DFT results

nickel ruthenium sulfide (Ni2RuS4) (No. 74); hybrid DFT (HSE06); max abs(m) in Ni atomic spheres 1.25 μB; max abs(m) in Ru atomic spheres 0.87 μB; max abs(m) in S atomic spheres 0.14 μB
Rb2AgPa2Se6 (C2/m); hybrid DFT (HSE06); max abs(m) in Pa atomic spheres 0.48 μB
cesium strontium iron bromide (CsSrFe2Br8) (No. 2); hybrid DFT (HSE06); max abs(m) in Fe atomic spheres 3.92 μB; max abs(m) in Br atomic spheres 0.16 μB
strontium scandium hafnium oxide (Sr2ScHfO6) (No. 12); hybrid DFT (HSE06); max abs(m) in O atomic spheres 0.22 μB
sodium iron fluoride (Na2Fe3F8) (No. 12); hybrid DFT (HSE06); max abs(m) in Fe atomic spheres 3.51 μB
rubidium beryllium vanadium fluoride (RbBe2VF8) (No. 148); hybrid DFT (HSE06); max abs(m) in V atomic spheres 1.56 μB
copper cadmium bromide (CuCd3Br8) (No. 12); hybrid DFT (HSE06); max abs(m) in Cu atomic spheres 0.58 μB
barium manganese fluoride (BaMnF6) (No. 148); hybrid DFT (HSE06); max abs(m) in Mn atomic spheres 2.53 μB
PdVF6 (P-1); hybrid DFT (HSE06); max abs(m) in Pd atomic spheres 1.48 μB; max abs(m) in V atomic spheres 0.77 μB
MgCoTeO6 (No. 149); hybrid DFT (HSE06); max abs(m) in Co atomic spheres 0.97 μB
Rb2CuCl2F2 (No. 71); hybrid DFT (HSE06); max abs(m) in Cu atomic spheres 0.76 μB
Zn2NiAsO6 (No. 15); hybrid DFT (HSE06); max abs(m) in Ni atomic spheres 0.91 μB
ordered Ta0.25Nb0.75Se2 (No. 6); hybrid DFT (HSE06); max abs(m) in Nb atomic spheres 0.63 μB; max abs(m) in Ta atomic spheres 0.14 μB
VOI2 (No. 71); hybrid DFT (HSE06); max abs(m) in V atomic spheres 1.00 μB; max abs(m) in O atomic spheres 0.16 μB; max abs(m) in I atomic spheres 0.10 μB
MgVSi2O6 (No. 15); hybrid DFT (HSE06); max abs(m) in V atomic spheres 2.22 μB
Sr3NiIrO6 (R-3c); hybrid DFT (HSE06); max abs(m) in Ni atomic spheres 1.69 μB; max abs(m) in Ir atomic spheres 0.50 μB; vs measured: ordered moment 1.5 μB (rhombohedral chain structure (K4CdCl6-type), for Ni, 2 K, neutron powder diffraction), ordered moment 0.5 μB (rhombohedral chain structure (K4CdCl6-type), for Ir, 2 K, neutron powder diffraction)
Na2Mn2Cl3F3 (No. 155); hybrid DFT (HSE06); max abs(m) in Mn atomic spheres 4.27 μB
CoTcF6 (R-3); hybrid DFT (HSE06); max abs(m) in Co atomic spheres 2.65 μB; max abs(m) in Tc atomic spheres 1.77 μB
CuNiTeO6 (P42nm); hybrid DFT (HSE06); max abs(m) in Cu atomic spheres 1.12 μB; max abs(m) in Ni atomic spheres 0.94 μB; max abs(m) in O atomic spheres 0.12 μB
nickel protactinium iridium oxide (NiPaIrO6) (No. 102); hybrid DFT (HSE06); max abs(m) in Ni atomic spheres 1.70 μB; max abs(m) in Ir atomic spheres 0.87 μB; max abs(m) in O atomic spheres 0.13 μB
copper platinum oxide (CuPtO2) (No. 47); hybrid DFT (HSE06); max abs(m) in Cu atomic spheres 0.64 μB
albertiniite (FeSO3·3H2O); hybrid DFT (HSE06); max abs(m) in Fe atomic spheres 3.47 μB
RbCu2P2S6 (No. 2); hybrid DFT (HSE06); max abs(m) in Cu atomic spheres 0.23 μB
strontium nickel iridium oxide (Sr2NiIrO6) (No. 1); hybrid DFT (HSE06); max abs(m) in Ni atomic spheres 1.71 μB; max abs(m) in Ir atomic spheres 1.22 μB; max abs(m) in O atomic spheres 0.20 μB
WBrCl3 (No. 2); hybrid DFT (HSE06); max abs(m) in W atomic spheres 1.15 μB
fresnoite-type Cs2V3O8; hybrid DFT (HSE06); max abs(m) in V atomic spheres 0.68 μB
lithium mercury rhodium fluoride (Li2HgRhF8) (No. 65); hybrid DFT (HSE06); max abs(m) in Rh atomic spheres 0.60 μB
NaPbMgCl6 (P-31c); hybrid DFT (HSE06); max abs(m) in Pb atomic spheres 0.20 μB; max abs(m) in Cl atomic spheres 0.11 μB
SrCuH2F8 (No. 2); hybrid DFT (HSE06); max abs(m) in Cu atomic spheres 0.58 μB; max abs(m) in F atomic spheres 0.16 μB
CsFe(HPO4)F2 (C2221); hybrid DFT (HSE06); max abs(m) in Fe atomic spheres 4.09 μB
Tl3CaNi2F9 (P-3m1); hybrid DFT (HSE06); max abs(m) in Ni atomic spheres 1.76 μB
nickel titanium telluride (NiTi4Te8) (No. 12); hybrid DFT (HSE06); max abs(m) in Ni atomic spheres 1.17 μB; max abs(m) in Ti atomic spheres 0.72 μB